{"formula": "PbRuP2O8", "sg": "C2/m, #12", "xc": "HSE", "computed smallest direct band-gap energy Eg,dir [eV]": 2.10}
{"formula": "CdTbCsSe3", "sg": "Cmcm, #63", "case": "at the r2SCAN+rVV10 geometry", "xc": "PBE0", "remark": "4f levels left out", "computed smallest direct band-gap energy Eg,dir [eV]": 3.76, "experimental value": "band gap = 2.67 eV (single crystal, (010) face)"}
{"formula": "Fe2(P2O7)Cl2", "sg": "P-3", "xc": "r2SCAN+U", "computed smallest direct band-gap energy Eg,dir [eV]": 3.03}
{"formula": "RbH2SI", "sg": "Pmma", "xc": "HSE", "computed smallest direct band-gap energy Eg,dir [eV]": 4.80, "computed E_gap with SO coupling [eV]": 4.56, "computed minimum direct band gap with spin-orbit coupling [eV]": 4.56}
{"formula": "InZnCl3", "sg": "Cc, #9", "xc": "HSE", "computed smallest direct band-gap energy Eg,dir [eV]": 4.39, "computed E_gap with SO coupling [eV]": 4.30}
{"formula": "ordered SrTe0.25S0.75", "sg": "R-3m, #166", "xc": "GW (G0W0@r2SCAN)", "computed smallest direct band-gap energy Eg,dir [eV]": 3.82, "Z_VBM": 0.79, "CBM quasiparticle weight Z": 0.82, "computed E_gap with SO coupling [eV]": 2.94, "computed minimum direct band gap with spin-orbit coupling [eV]": 3.77}
{"formula": "Na3Nd2HoSe6", "sg": "C2/m", "xc": "r2SCAN+rVV10", "remark": "4f levels left out", "computed smallest direct band-gap energy Eg,dir [eV]": 2.47}
{"formula": "Au3Rb7O2", "sg": "I4/mmm, #139", "xc": "HSE", "computed smallest direct band-gap energy Eg,dir [eV]": 1.27, "computed E_gap with SO coupling [eV]": 1.14, "computed minimum direct band gap with spin-orbit coupling [eV]": 1.23}
{"formula": "ZrGaAuO4", "sg": "C2/m, #12", "xc": "r²SCAN", "computed smallest direct band-gap energy Eg,dir [eV]": 2.82}
{"formula": "TiNiLa2O6", "sg": "P2_1/m, #11", "xc": "r2SCAN+U", "computed smallest direct band-gap energy Eg,dir [eV]": 2.93}
{"formula": "ZrO2", "sg": "Pnma", "xc": "HSE", "computed smallest direct band-gap energy Eg,dir [eV]": 5.46, "computed E_gap with SO coupling [eV]": 5.10, "experimental value": "ZrO2 (P21/c): band gap = 5.5 eV; ZrO2 (monoclinic, P21/c): smallest direct gap = 5.3 eV (electron energy loss spectroscopy)"}
{"formula": "CaGdO4B", "sg": "Pnma, #62", "xc": "HSE", "computed smallest direct band-gap energy Eg,dir [eV]": 5.82}
{"formula": "La3MoO7", "sg": "P212121", "xc": "HSE", "computed smallest direct band-gap energy Eg,dir [eV]": 2.18}
{"formula": "AlScYLaO6", "sg": "P-1, #2", "xc": "r²SCAN", "computed smallest direct band-gap energy Eg,dir [eV]": 5.00}
{"formula": "SrC2O2N2", "sg": "R3c, #161", "xc": "HSE", "computed smallest direct band-gap energy Eg,dir [eV]": 5.40, "computed E_gap with SO coupling [eV]": 5.38}
{"formula": "VAl2O5", "sg": "Cmcm, #63", "xc": "HSE", "computed smallest direct band-gap energy Eg,dir [eV]": 2.25}
{"formula": "ErPbCsCl6", "sg": "P312, #149", "xc": "HSE", "remark": "4f levels left out", "computed smallest direct band-gap energy Eg,dir [eV]": 5.69}
{"formula": "FrBrCl", "sg": "I4/mmm, #139", "xc": "HSE", "computed smallest direct band-gap energy Eg,dir [eV]": 3.29, "computed E_gap with SO coupling [eV]": 3.26, "computed minimum direct band gap with spin-orbit coupling [eV]": 3.26}
{"formula": "VRb3O3Se", "sg": "R3c, #161", "xc": "r2SCAN+rVV10", "computed smallest direct band-gap energy Eg,dir [eV]": 3.33}
{"formula": "OsNa3H7", "sg": "P4_2/mnm, #136", "xc": "HSE", "computed smallest direct band-gap energy Eg,dir [eV]": 3.92, "computed E_gap with SO coupling [eV]": 3.79, "computed minimum direct band gap with spin-orbit coupling [eV]": 3.79}
{"formula": "VPdB5P6O26", "sg": "P2, #3", "xc": "HSE", "computed smallest direct band-gap energy Eg,dir [eV]": 2.01}
{"formula": "pyroxene-type GaBiO3", "xc": "GW (G0W0@r2SCAN)", "computed smallest direct band-gap energy Eg,dir [eV]": 3.60, "Z_VBM": 0.77, "CBM quasiparticle weight Z": 0.82, "computed E_gap with SO coupling [eV]": 3.33, "computed minimum direct band gap with spin-orbit coupling [eV]": 3.41}
{"formula": "CdI2-type CoI2", "xc": "B3LYP", "remark": "it relaxed far from the starting structure", "computed smallest direct band-gap energy Eg,dir [eV]": 2.89}
{"formula": "ZrTi2O6", "sg": "P1", "xc": "HSE", "computed smallest direct band-gap energy Eg,dir [eV]": 4.38, "computed E_gap with SO coupling [eV]": 4.37}